Computed values

Compound & Symmetry & Case & Theory & Remark & Result & expt. \\
\hline
K2CuCoH6 & - & thin (11-20)-oriented layer, about 11 Å thick (on the ordered crystal's own axes), with Cl for the outermost H & HISS & - & ionization energy 6.64 eV & - \\
Sc2GeSe & R-3m & - & r²SCAN & - & theoretical E_gap 0.00 eV & - \\
CePaAsN2 & I4mm & - & r²SCAN & - & in-plane (ab) hole effective mass 0.48 m_0; hole mass parallel to the c-axis 1.8 m_0 & - \\
InGaZnO4 (indium gallium zinc oxide) & P2/m & substitutional Sn on the In site adjacent to a Zn vacancy defect (Sn_{In}–Vac_{Zn}), an ordered alloy & HSE06 & Sn_In–v_Zn can rearrange into a lower defect & complex binding energy (EF at midgap, positive means attraction) 0.71 eV; complex binding energy (EF at the CBM, positive means attraction) 0.71 eV & - \\
Ca2OTe & P4/nmm & - & r²SCAN & - & phonon cut-off frequency ν_max 519 1/cm; maximum longitudinal phonon frequency at the Gamma point 519 1/cm; phonon band centre 206 1/cm; TD derived from the average phonon frequency 394 K; width of the widest forbidden frequency range between phonon bands 0 1/cm; zero-point vibrational energy (ZPVE) 38.2 meV atom⁻¹ & - \\
C & Fd-3m & Mg on C's site next to interstitial C & r²SCAN & - & (-1/-2) level relative to the valence band maximum 3.96 eV & - \\
ordered BiSb1.5P1.5 & P-1 & - & r2SCAN+rVV10 & - & cell volume per atom 29.3 A^3/atom & - \\
ordered Sc0.4In0.2Al0.4N & R-3m & - & PBEsol & without LO-TO splitting & maximum zone-center phonon frequency (no LO-TO splitting) 709 1/cm & - \\
Y3Zn3In2 & Cmcm & - & r²SCAN & - & orbital-resolved DOS at EF for Y 4d (eV⁻¹ per Y atom) 1.14; orbital-resolved DOS at EF for Zn 3d (eV⁻¹ per Zn atom) 0.016; orbital-resolved DOS at EF for In 5s (eV⁻¹ per In atom) 0.020; orbital-resolved DOS at EF for In 5p (eV⁻¹ per In atom) 0.33 & - \\
Mg3TiO5 & P-1 & - & r²SCAN & - & formation energy from the elements -3.09 eV per atom & - \\
ordered Hg0.5Cd0.5Te & P3m1 & Te self-interstitial (Te_{i}), in the growth that favours it most & r2SCAN+rVV10 with HSE06 band edges & - & E_form (EF at midgap) 1.52 eV & - \\
HfTi5N6 & C2/m & - & r²SCAN & - & density of states at the Fermi energy including spin-orbit interaction 0.41 per eV per atom; spin-orbit-corrected cohesive energy E_coh 6.75 eV per atom & - \\
ordered Ba0.5Sr0.5AgSb & P-3m1 & - & HSE06 & - & theoretical minimum vertical gap between the valence and conduction bands 1.05 eV; theoretical band gap in the presence of spin-orbit coupling 0.27 eV; theoretical direct band gap with SOC 0.87 eV & - \\
BiSb3Se6 & P21/m & - & r2SCAN+rVV10 & - & isochoric specific heat capacity (298 K) 0.231 J g⁻¹ K⁻¹ & - \\
1L-MgAl2Se4/1L-MoSTe & - & - & r2SCAN+rVV10 & - & interlayer binding energy per unit area 14.16 meV Å⁻²; van der Waals gap 3.775 Å; interface dipole Δ -0.045 eV & - \\
NaTl-type LiIn & - & - & optB86b-vdW & - & P-wave velocity 3.13 km s⁻¹; transverse sound velocity 1.45 km s⁻¹; Debye temperature 156 K & - \\
YZn3N3 & P6_3/mmc & - & PBEsol & - & Debye characteristic temperature from elastic data 533.2 K & - \\
Ta2PdS6 & C2/m & S vacancy defect (Vac_{S}), site 4i at 0.34 0 0.46, in the growth that favours it most & r2SCAN+rVV10 with HSE06 band edges & further charges may be stable & formation energy at the VBM for charge state +2 0.92 eV; formation energy at the VBM for charge state +1 1.16 eV; formation energy at the VBM for charge state 0 1.45 eV & - \\
KMoPO5Cl & P4/nmm & (100) surface, 9.7 Å film & r²SCAN & - & total magnetic moment per atom 0.11 μ_B/atom & - \\
Ti2Nb7MoTe16 & P-6m2 & double counting: fixed, bands: r2scan, kelvin: 600 & r2SCAN+DMFT at 600 K with a fixed double counting & - & DMFT magnetic-ion character of the band-edge states (lesser of the two edge values, 0 if there is no gap or a broad band defines it) 0.00 % & - \\
SrCrSn2F8 & Pmmm & - & r2SCAN + spin-orbit coupling & - & magneto-crystalline anisotropy energy density K_MCA 0.43 MJ/m³; magneto-crystalline anisotropy energy E_MCA 0.49 meV per magnetic atom & - \\
bcc Nb(100) grown on orthorhombic GeSe(100) & - & - & r2SCAN+rVV10 & - & d_min (film–substrate) 2.48 Å; interface dipole Δ -0.04 eV & - \\
ordered Hg0.5Zn0.5S0.75Se0.25 & R3m & - & PET-OMAD-S (machine-learned potential) & - & G_Hill 21.16 GPa; E_VRH 57.02 GPa; elastic tensor component C11 92.04 GPa; elastic tensor component C12 44.59 GPa; elastic tensor component C13 43.59 GPa; elastic tensor component C33 114.4 GPa & - \\
K2H2Se & C2/c & - & HSE06 & - & formation energy from the elements -0.71 eV per atom & - \\
LiFe6Ge5 & R-3m & - & r²SCAN & - & cell volume per atom 13.4 A^3/atom & volume 13.38 Å³/atom (diffraction) \\
Ag(111)/1L-PtTe2 & - & - & r2SCAN+rVV10 & - & unrelaxed interfacial cleavage energy 0.966 J m⁻²; equilibrium interlayer distance deq 2.657 Å; WF of the contact 4.392 eV & - \\
Ba3Pt2Sb3 & Cmcm & - & r2SCAN+rVV10 & - & spectral reflectance R(λ) at 450 nm 36 %; spectral reflectance R(λ) at 550 nm 42 %; spectral reflectance R(λ) at 633 nm 43 %; spectral reflectance R(λ) at 650 nm 43 % & - \\
olivine-type Mn2SiS4 & - & at 300 K & r²SCAN & - & lattice thermal conductivity κL 2.5 W m⁻¹ K⁻¹; lattice thermal conductivity without isotope scattering 2.5 W m⁻¹ K⁻¹; κ_lat (grain size 100 nm) 1.7 W m⁻¹ K⁻¹; lattice component of thermal diffusivity 1.3 mm²/s; volumetric heat capacity at constant volume 1.85 MJ/(m³ K); heat-capacity-weighted phonon–phonon linewidth in per cent of frequency 2.8 & - \\
LiBa2Pd4Bi3 & P-4m2 & - & r2SCAN+rVV10 & - & ρλ along the worst axis 78.8 ×10⁻¹⁶ Ω m² & - \\
CsCl-type NdHg(110)/tetragonal LaOCl(001) & - & - & r2SCAN+rVV10 with HSE06 band edges & this method failed a lab check: a barrier's change between two metals on one substrate; 4f levels left out & Schottky barrier height for electrons 0.804 eV; Schottky barrier height for holes 4.80 eV & - \\
Ru4NiPdAl4 & Amm2 & -1% uniaxial strain along [001] & WC & - & mean density of states in a window of roughly ±0.2 eV centred on EF 1.081 states/eV per atom & - \\
MnNi4Cu3 & P2/c & - & r²SCAN & - & ωp 5.08 eV; rms electron group velocity at EF 3.81 ×10⁵ m/s; ρ·λ 10.3 ×10⁻¹⁶ Ω m²; minimum unscreened plasma frequency 5.01 eV; Drude plasma energy (maximum over directions) 5.16 eV; resistivity scaling figure of merit ρλ for the best axis 9.53 ×10⁻¹⁶ Ω m² & - \\